Computed values

Calculations on wurtzite cadmium selenide (-1.5% isotropic strain within the (0001) plane) with PET-OMat-S (machine-learned potential) yield a mean phonon thermal conductivity κ_ph at a temperature of 300 K of 7.928 W/mK, a phonon thermal conductivity κ_ph in the plane normal to c at room temperature of 7.134 W/mK, a κ_L along the c axis at room temperature of 9.516 W/mK and an orientation-averaged phonon thermal conductivity at room temperature for isotopically pure material of 8.129 W/mK. In the lab, unstrained CdSe (P63mc) shows a thermal conductivity of 9 W/(m K) (295 K). In the lab, unstrained CdSe (hexagonal, P63mc) shows a thermal conductivity of 6.9 W/(m K) (single crystal, along c). In the lab, unstrained CdSe (hexagonal, point group 6mm, P63mc) shows a thermal conductivity of 6.2 W/(m K) (single crystal, in the basal plane, 293 K).

Calculations on the TmOI(001)/PbF4(001) heterojunction with r²SCAN+rVV10 with HSE06 band edges (remark: 4f levels left out) yield a valence band offset (TmOI relative to PbF4) of 3.59 eV and a conduction band offset (TmOI relative to PbF4) of 3.85 eV.

Calculations on the Ga 2p3/2 core level of AgMg2GaTe4 (space group I-42m) with DFT-HSE06 yield an electron binding energy with the valence band edge E_v taken as zero of 1113.85 eV.

With r²SCAN+D3(BJ)-ATM, we obtain for a Mg-on-Ba substitution (site 1 of 2) in barium titanate (space group C222_1) (1 of 6 replaced) a substitutional energy of 2.58 eV.

Calculations on Ni7SnP2 (space group I4/mmm) with DFT-r2SCAN yield an electric field gradient V_zz at Sn of -1.00 ×10²¹ V/m², an EFG asymmetry parameter η at the Sn site of 0.00, an electric field gradient V_zz at P of 1.11 ×10²¹ V/m² and an EFG asymmetry parameter η at the P site of 0.00.

Calculations on non-crystalline Al0.62Hf0.24Mg0.14O1.55 with r²SCAN+rVV10 (remark: a learned potential made the glass; this method failed its lab check; its conductivities tend to be low) yield a κ_AF(300 K) of 1.07 W/mK and a thermal diffusivity κ/(ρc) at room temperature of 0.427 mm²/s.

With DFT-HSE06, we obtain for Rb2CoF5 (space group Pmmm) a maximum absolute local magnetic moment on Co (atomic-sphere integration) of 3.18 μB and a maximum absolute local magnetic moment on F (atomic-sphere integration) of 0.12 μB.

Calculations on PtAuZn2 (space group Pmm2) with DFT-r2SCAN yield a Pt 5d partial density of states at the Fermi level per eV per Pt atom of 0.20, an Au 5d partial density of states at the Fermi level per eV per Au atom of 0.064 and a Zn 3d partial density of states at the Fermi level per eV per Zn atom of 0.007.